- tetragonal ZnSnO2 (P4mm), at 1.5 GPa: rev-vdW-DF2 calculated direct gap Eg,dir 1.704 eV
- orthorhombic SiS2 (Ibam), +3.6% uniaxial strain along [100]: LDA calculated direct gap Eg,dir 2.602 eV
- cubic perovskite CsCaF3 (Pm-3m): MS2 calculated direct gap Eg,dir 7.650 eV
- PbBr2, ultrathin sheet, 2L, parallel orientation, Br eclipsing Br: rev-vdW-DF2 calculated direct gap Eg,dir 2.834 eV
- rock-salt SrS (Fm-3m), at 6 GPa: PBEsol calculated direct gap Eg,dir 2.530 eV; vs measured: SrS (NaCl structure, Fm-3m) at ambient pressure: smallest direct gap = 4.83 eV (2 K, at X)
- rutile GeO2 (P4_2/mnm), +3% isotropic strain within the (001) plane: GW (G₀W₀@PBE) calculated direct gap Eg,dir 3.392 eV; vs measured: unstrained GeO2 (rutile, P42/mnm): band gap = 4.68 eV (10 K, optical absorption)
- hawleyite (CdS), at 6 GPa: GW (G₀W₀@PBE) calculated direct gap Eg,dir 2.141 eV; vs measured: CdS (zincblende, F-43m) at ambient pressure: band gap = 2.4 eV (300 K, direct)
- tetragonal LiAlGeO4 (I-4): HSE06@PBE calculated direct gap Eg,dir 6.199 eV
- TeMoO6, sheet: LDA (remark: doubtful: the gap is so narrow that the bands may be crossed or inverted) calculated direct gap Eg,dir 0.171 eV
- zinc-blende InSb (F-43m), at 8 GPa: PBEsol0 calculated direct gap Eg,dir 1.672 eV; vs measured: InSb (zincblende, F-43m) at ambient pressure: band gap = 0.17 eV (300 K)
- trigonal Ge5Si (P3m1), +1.5% isotropic strain within the (11-20) plane: PBE0 calculated direct gap Eg,dir 1.489 eV
- YPtSb (F-43m): LDA calculated direct gap Eg,dir 0.502 eV; vs measured: band gap = 0.16 eV (high-temperature resistivity)